- Nb2Co2GaBi [I-42d]: r2SCAN meta-GGA (remark: doubtful: two programs disagree under PBEsol) average electron effective mass 1.25 m₀
- spiroffite-type Co2Te3O8: HSE06 hybrid DFT calculated Eg 4.04 eV
- LuYTa2O8 [P2]: HSE06 hybrid DFT atomic volume 12.1 Å³/atom
- CaMg2Sb2 [P-3m1]: r²SCAN+rVV10 convex hull distance ΔE_hull 0.0 meV atom⁻¹, cohesion energy 3.17 eV per atom, mass per unit volume 3.92 g cm⁻³, spin-orbit-corrected formation energy per atom -0.881 eV per atom [lab value: density = 3.95 g/cm³ (Al2CaSi2 type, direct density measurement)]
- zirconium trisulfide (ZrS3) [P2_1/m], uniaxial strain ε = +1% along [100]: rVV10 lowest ω_opt(Γ) (< 0 if imaginary) 78.78 1/cm
- PtRh5S8 [F-43m]: r2SCAN meta-GGA total DOS at the Fermi energy calculated with SOC 0.53 per eV per atom, spin-orbit-corrected cohesive energy E_coh 4.45 eV per atom
- weberite-type Y3TaO7 [C222_1], temperature: 300 K: r2SCAN meta-GGA median mean free path (MFP) of heat-conducting phonons 21 nm, median heat-carrier speed 3.0 km s⁻¹, median τ of heat-carrying phonons 6.0 ps
- Cu [Fm-3m]: r²SCANh C11 189 GPa, C12 138 GPa, C13 138 GPa [lab value: C11 = 170 GPa (single crystal, 300 K, ultrasonic pulse-echo), C12 = 121.4 GPa (cubic, single crystal, 298 K)]
- ScPtCuZn [F-43m]: MACE-MPA-0 (machine-learned potential) lowest ω_opt(Γ) (< 0 if imaginary) 87.25 1/cm
- GST124 (GeSb2Te4) [R3m], Te_Ge defect, under the most favorable growth conditions for the defect: r²SCAN+rVV10 with HSE06 band edges (remark: further charges may be stable) formation energy ΔEf with the Fermi level at the center of the bandgap 0.97 eV
- TiMnSn [P63/mmc]: r2SCAN meta-GGA imaginary part of the interband dielectric function at 0.5 eV 15, imaginary part of the interband dielectric function at 0.75 eV 17, imaginary part of the interband dielectric function at 1 eV 27, imaginary part of the interband dielectric function at 1.25 eV 21, imaginary part of the interband dielectric function at 1.5 eV 21, imaginary part of the interband dielectric function at 2 eV 17
- Pt9Zn2Sn [P4/mmm]: r2SCAN meta-GGA unscreened free-carrier plasma energy ħω_p 4.49 eV, smallest eigenvalue of the unscreened plasma frequency tensor 3.69 eV, lowest volume plasmon energy Ep 21.36 eV, solar absorptance αs (opaque) 37 %, T_lum (film thickness 10 nm) 12 %, hyperbolic window width 0.00 eV
- MnGeTeO6 [P-31c]: r²SCAN+U bulk/shear modulus ratio 2.09, longitudinal acoustic velocity 6.33 km s⁻¹, sound velocity vT (shear mode) 3.42 km s⁻¹, mean sound speed 3.81 km s⁻¹, characteristic Debye temperature Θ 505 K, minimum lattice thermal conductivity 1.4 W/mK
- La2NiSi [Amm2]: r2SCAN meta-GGA magnetic moment 0.00 μ_B/atom
- C10H10BaO8S2 [C2/c]: HSE06 hybrid DFT calculated minimum vertical gap between the valence and conduction bands 3.79 eV, calculated band gap with SOC 3.79 eV
- cubic antiperovskite Sr3BiN, V_Bi defect, under the most favorable growth conditions for the defect: r²SCAN+rVV10 with HSE06 band edges (remark: further charges may be stable) formation energy E_f of the defect with charge +2 for a Fermi level at the top of the valence band -0.10 eV, formation energy E_f of the defect with charge +1 for a Fermi level at the top of the valence band 0.07 eV, formation energy E_f of the defect with charge 0 for a Fermi level at the top of the valence band 0.99 eV
- Nb2FePt [P4/mmm]: r2SCAN meta-GGA niobium 4d occupation number per atom 4.3, occupied Nb 4d band centre relative to EF -2.50 eV, iron 3d occupation number per atom 6.7, occupied Fe 3d band centre relative to EF -2.25 eV, platinum 5d occupation number per atom 8.9, occupied Pt 5d band centre relative to EF -3.94 eV
- Zr4CN2 [I-4m2]: r2SCAN meta-GGA (remark: doubtful) enthalpy of formation -1.46 eV per atom
- BaSr2CrO5 [I4/mcm]: r²SCAN+U convex hull distance ΔE_hull 0.0 meV atom⁻¹, mass per unit volume 5.30 g cm⁻³
- molybdenum ditelluride (MoTe2) [C2/m]: r²SCAN+rVV10 main component Vzz of the EFG tensor at Mo -8.14 ×10²¹ V/m², asymmetry parameter η of the Mo EFG tensor 0.71, magnitude of CQ(Mo) 4.33 MHz, position of the highest-frequency peak in the molybdenum NQR spectrum 1.20 MHz
- SrHo2S4 [Pnma], (100) surface, ending in Sr over S, from the bulk band edges: r2SCAN meta-GGA (remark: 4f levels left out) E_vac − E_VBM 4.87 eV
- ScMnRu [Imma]: r2SCAN meta-GGA CIELAB lightness 80, a* value 1, b* coordinate in CIELAB colour space -1, C* value in CIELAB color space 1
- amorphous Al0.51Si0.49O1.23N0.35: r²SCAN+rVV10 (remark: a learned potential made the glass) Cahill minimum lattice thermal conductivity at 300 K 1.4 W/mK, Cahill-Pohl minimum thermal conductivity at high temperature 1.8 W/mK, longitudinal sound velocity 7.59 km s⁻¹, shear wave velocity 4.34 km s⁻¹
- Y2AgZnAs2O2 [P-4m2]: r2SCAN meta-GGA main component Vzz of the EFG tensor at Y 7.76 ×10²¹ V/m², asymmetry parameter η of the Y EFG tensor 0.03, main component Vzz of the EFG tensor at Ag -1.33 ×10²¹ V/m², asymmetry parameter η of the Ag EFG tensor 0.00, main component Vzz of the EFG tensor at Zn -0.37 ×10²¹ V/m², asymmetry parameter η of the Zn EFG tensor 0.00